Q: What does HSEsol give for CdAg12Ca5Te12 (P-1)?
A: The calculated Eg (with SOC) is 1.19 eV, the theoretical density is 6.56 g/cm^3 and the E_compound − E_competing phases is 23 meV per atom.

Task: estimate the r2SCAN meta-GGA result for Al12PdSc3 (P4/mmm).
Answer: plasma frequency ωp 4.33 eV, root-mean-square Fermi velocity 6.64 ×10⁵ m/s, resistivity–mean free path product (ρλ) 18.9 ×10⁻¹⁶ Ω m², ωp,min 3.07 eV, maximum plasma frequency 4.84 eV and ρλ product along the best axis 15.6 ×10⁻¹⁶ Ω m²

Q: What does r2SCAN meta-GGA give for VKO3 (Pbcm)?
A: The highest phonon frequency ω_max is 1018 1/cm, the highest zone-center longitudinal optical phonon frequency is 1018 1/cm, the average phonon frequency ⟨ω⟩ is 354 1/cm, the Debye temperature θD from the average phonon frequency is 679 K, the largest phonon band gap is 138 1/cm and the zero-point vibrational energy (ZPVE) is 65.8 meV per atom.

Task: estimate the r²SCAN+rVV10 result for the Ag3SeF2 (114) surface (Immm).
Answer: E_surf 0.6 J/m2

Q: What does r2SCAN meta-GGA give for Zn4CuPdLa2 (Amm2)?
A: The N_5d(EF) of La in states/(eV·La atom) is 0.72, the N_4f(EF) of La in states/(eV·La atom) is 0.10, the N_4d(EF) of Pd in states/(eV·Pd atom) is 0.10, the N_3d(EF) of Cu in states/(eV·Cu atom) is 0.048 and the N_3d(EF) of Zn in states/(eV·Zn atom) is 0.007.

Task: estimate the r²SCAN+rVV10 result for AlK3S3 (C2/m).
Answer: conduction-band effective mass at 11° from [10−1] 0.38 mₑ, conduction-band effective mass at 18° from [101] 0.41 mₑ and electron m* (∥ b) 0.42 mₑ

Q: What does PET-OMat-S (machine-learned potential) give for the Ti_Hf defect in Ni2HfSi2 (P4/nmm) (1 out of 8)?
A: The substitution energy E_sub is 0.7 eV.

Task: estimate the r²SCAN+rVV10 result for Ga4HgAs4Se (R3m).
Answer: in-plane (ab) hole effective mass 0.33 mₑ and c-axis hole effective mass 1.4 mₑ

Q: What does r²SCAN+rVV10 and r²SCAN give for CuK5Sb2 (R-3m)?
A: The electron–LO-phonon coupling constant αe is 1.35, the e⁻ polaron binding energy is 19 meV, the electron-polaron mass m_pol is 0.28 mₑ, the hole polaron coupling constant (Froehlich alpha) is 4.34, the stabilisation energy of the hole polaron is 65 meV and the mean polar LO phonon energy is 14 meV.

Task: estimate the r2SCAN meta-GGA result for Mg2RhGa6 (P-3m1).
Answer: first-neighbor distance r(Rh–Ga) 2.58 Å and first-neighbor distance r(Mg–Ga) 2.96 Å

Task: estimate the Ziman's formula (on r²SCAN's electron-phonon coupling, with PBEsol's spin-orbit correction) result for SnPdSe2 (R-3m) (spin-orbit: if heavy).
Answer: d ln ρe-ph/dT at room temperature (r2SCAN, SOC-corrected where applicable) 0.342 % per K

Q: What does r2SCAN meta-GGA give for AgMg4Ca5 (P4/mmm)?
A: The R(450 nm) is 57 %, the R(550 nm) is 56 %, the R(633 nm) is 59 % and the R(650 nm) is 60 %.

Task: estimate the r2SCAN meta-GGA result for ZnSeO4 (Cmcm).
Answer: c-axis hole effective mass 1.9 mₑ, m*h,b 2.0 mₑ and mh* (∥ a) 2.6 mₑ

Q: What does r²SCAN+rVV10 with HSE06 band edges give for S on W's site in WS2 (P-6m2) (site 2h at 1/3 2/3 0.32, in the growth that favours it most) (remark: further charges may be stable)?
A: The midgap formation energy is 3.48 eV.

Task: estimate the r²SCAN+U result for SnWF6 (C2/c).
Answer: energy above the convex hull 0.0 meV per atom and theoretical density 5.50 g/cm^3

Q: What does r²SCAN+U give for Fe3MnSr4O12 (Im-3m)?
A: The average Bader charge of Sr is 1.63 e, the average Bader charge of Mn is 1.96 e, the average Bader charge of Fe is 1.97 e and the average Bader charge of O is -1.20 e.

Task: estimate the r2SCAN meta-GGA result for ordered AlSb0.125As0.875 (F-43m).
Answer: density of states effective mass for electrons 0.28 mₑ, conduction-band effective DOS at room temperature 3.6e+18 cm⁻³, spacing of the two lowest CBs 0.26 eV, hole eff. mass 0.50 mₑ, density of states effective mass of holes 1.6 mₑ and valence-band effective DOS at room temperature 5.1e+19 cm⁻³

Q: What does MACE-MPA-0 (machine-learned potential) give for the W3Ta (010) surface (Immm) (4.5 Å thick layer)?
A: The E_surf is 3.1 J/m2.

Task: estimate the r2SCAN meta-GGA result for Ba6SrCa2 (P-6m2).
Answer: 5p orbital population per Ba atom (occupied states) 6.0 and occupied Ba 5p band centre relative to EF -14.67 eV

Task: estimate the r2SCAN meta-GGA result for Pb3TeO6 (R-3).
Answer: CBM effective mass 1.00 mₑ

Task: estimate the r2SCAN meta-GGA result for inverse Heusler AlCoFe2.
Answer: incompressibility 166 GPa

Q: What does r2SCAN meta-GGA give for Yb2SiS4 (P21/m)?
A: The CBM effective mass is 0.50 mₑ.

Q: What does r2SCAN meta-GGA give for Mg3Pd3Zn2 (Immm) (remark: metallic, and in good metals electrons carry most of the heat)?
A: The bulk modulus divided by modulus of rigidity is 2.34, the speed of sound (longitudinal) is 4.76 km s⁻¹, the S-wave velocity VS is 2.48 km s⁻¹, the Debye sound velocity vD is 2.78 km s⁻¹, the ΘD is 333 K and the minimum lattice thermal conductivity is 0.88 W/m-K.

Q: What does r2SCAN meta-GGA give for CdAlSbTe (R3m)?
A: The heat of formation is -0.4 eV per atom.

Q: What does r2SCAN meta-GGA give for Cu3BaO4 (Cmmm) (+4.5% [001] uniaxial strain) (remark: without LO-TO splitting)?
A: The highest-frequency Γ mode without LO–TO splitting is 604 1/cm.

Q: What does r2SCAN meta-GGA give for PtGe2 (P-1)?
A: The average Bader charge of Pt is -0.92 e and the average Bader charge of Ge is 0.46 e.

Task: estimate the HSE06 hybrid DFT result for the Na 1s core level of CsNaSnO3 (Cmcm).
Answer: binding energy with respect to the top of the valence band 1067.75 eV

Task: estimate the r²SCAN with HSE06 band edges result for Zn vacancy in ZnBe3Se4 (P-43m) (in the growth that favours it most) (remark: further charges may be stable).
Answer: midgap formation energy 0.35 eV

Task: estimate the r2SCAN meta-GGA result for 2H-AlAuO2.
Answer: wavenumber of the lowest-lying optical phonon at the Brillouin zone centre (negative if imaginary) 58.97 1/cm

Q: What does r2SCAN meta-GGA give for ferroelectric LiTaO3 (R3c)?
A: The cell volume per atom is 11 Å^3/atom.
Measurements on LiTaO3 (R3c) find a volume of 10.56 Å³/atom (diffraction).

Q: What does HSE06 hybrid DFT give for Li2TlRhO4 (P2/m)?
A: The incompressibility is 107 GPa.

Task: estimate the r²SCAN+rVV10 result for the single-layer α-In2Se3 (octahedral indium down)/tungsten disilicide (110) interface (remark: the sheet didn't stay whole).
Answer: rigid work of separation 1.33 J/m2, height of the monolayer above the substrate surface 2.47 Å and contact work function 4.29 eV